First-principles data

r2SCAN gives orthorhombic TaW<sub>2</sub>Mo (Imm2, orthorhombic) an E<sub>f</sub> of -0.10 eV/atom.
revPBE+D3 predicts that orthorhombic CsPbBr3 (Pnma) has an E<sub>f</sub> of -1.32 eV/atom.
r2SCAN+rVV10 predicts that monoclinic Th(C<sub>2</sub>O<sub>4</sub>)<sub>2</sub>·2H<sub>2</sub>O (C2/c, monoclinic) has an E<sub>f</sub> of -1.64 eV/atom.
MS1 gives trigonal Ba<sub>3</sub>BiAsS<sub>8</sub> (P3m1, trigonal) an E<sub>f</sub> of -1.08 eV/atom.
r2SCAN predicts that LiCa2MnH6 (Fm-3m, cubic) has an E<sub>f</sub> of -0.54 eV/atom.
OFR2 predicts that orthorhombic MoPtAl (Cmmm, orthorhombic) (remark: doubtful: it includes the strain energy of another functional's geometry) has an E<sub>f</sub> of -0.40 eV/atom.
OFR2 gives orthorhombic TaNiGe (Pnma, orthorhombic) an E<sub>f</sub> of -0.44 eV/atom.
r2SCAN gives tetragonal ScAsS (P4/nmm, tetragonal) an E<sub>f</sub> of -1.51 eV/atom.
r2SCAN+rVV10 predicts that WAlO4 (C2/m) has an E<sub>f</sub> of -2.76 eV/atom.
PBEsol gives orthorhombic VW<sub>3</sub> (Immm, orthorhombic) an E<sub>f</sub> of -0.08 eV/atom.
vdW-DF2 predicts that tetragonal Ti<sub>4</sub>Nb<sub>4</sub>Ir (I4/mmm, tetragonal) (remark: doubtful: it includes the strain energy of another functional's geometry) has an E<sub>f</sub> of -0.19 eV/atom.
HSE06 gives triclinic CuAg<sub>3</sub>C<sub>4</sub>N<sub>4</sub>S<sub>4</sub> (P1, triclinic) (remark: doubtful: it includes the strain energy of another functional's geometry) an E<sub>f</sub> of 0.21 eV/atom.
PBEsol predicts that orthorhombic AgTlSSe (I2<sub>1</sub>2<sub>1</sub>2<sub>1</sub>, orthorhombic) has an E<sub>f</sub> of -0.15 eV/atom.
r2SCAN gives rhombohedral RbCu<sub>3</sub>Al<sub>4</sub>O<sub>8</sub> (R-3m, rhombohedral) an E<sub>f</sub> of -2.31 eV/atom.
r2SCAN gives orthorhombic Pt<sub>2</sub>CuAl (Pmmm, orthorhombic) an E<sub>f</sub> of -0.74 eV/atom.
r2SCAN predicts that rhombohedral Sc<sub>2</sub>ZrFe<sub>9</sub> (R-3m, rhombohedral) has an E<sub>f</sub> of -0.10 eV/atom.
r2SCAN predicts that orthorhombic Er<sub>2</sub>FeC<sub>4</sub> (Ibam, orthorhombic) has an E<sub>f</sub> of -0.39 eV/atom.
r2SCAN gives trigonal Al<sub>2</sub>C (P-3, trigonal) an E<sub>f</sub> of -0.12 eV/atom.
Experiment gives HfRh (Pm-3m) a formation enthalpy of -191.6 kJ/mol (experimental value quoted from Topor and Kleppa). revTPSS gives cubic HfRh (Pm-3m, cubic) an E<sub>f</sub> of -0.82 eV/atom.
r2SCAN predicts that monoclinic MnAmOTe<sub>2</sub> (C2/m, monoclinic) has an E<sub>f</sub> of -1.55 eV/atom.
MS2 gives rhombohedral IrCu (R-3m, rhombohedral) an E<sub>f</sub> of 0.11 eV/atom.
r2SCAN predicts that tetragonal Tl<sub>2</sub>CdF<sub>4</sub> (I4/mmm, tetragonal) has an E<sub>f</sub> of -2.12 eV/atom.
r2SCAN predicts that monoclinic Sc<sub>2</sub>Ta<sub>4</sub>In<sub>3</sub>C<sub>3</sub> (C2/c, monoclinic) has an E<sub>f</sub> of -0.62 eV/atom.
r2SCAN gives rhombohedral ordered W<sub>0.875</sub>Mo<sub>0.125</sub> (R-3m, rhombohedral) an E<sub>f</sub> of 0.00 eV/atom.
PBEsol gives rhombohedral Ta<sub>2</sub>BeCo<sub>3</sub> (R-3m, rhombohedral) an E<sub>f</sub> of -0.32 eV/atom.
r2SCAN gives monoclinic MnFeSi<sub>2</sub> (P2<sub>1</sub>, monoclinic) an E<sub>f</sub> of -0.29 eV/atom.
r2SCAN predicts that trigonal ScZr<sub>2</sub>Co<sub>3</sub> (P-3m1, trigonal) has an E<sub>f</sub> of -0.34 eV/atom.
r2SCAN predicts that ScCu4Ga (F-43m) has an E<sub>f</sub> of -0.29 eV/atom.
r2SCAN+U predicts that SrFeF5 (P21/c) has an E<sub>f</sub> of -3.32 eV/atom.
mBEEF gives Pt2Ti3Al5 (P4/mmm) (remark: doubtful: it includes the strain energy of another functional's geometry) an E<sub>f</sub> of -0.75 eV/atom.
r2SCAN+U gives orthorhombic Sr<sub>2</sub>FeCrO<sub>5</sub> (Ima2, orthorhombic) an E<sub>f</sub> of -2.58 eV/atom.
HSE06 gives Cd5Se3Te2 (R3m) an E<sub>f</sub> of -0.68 eV/atom.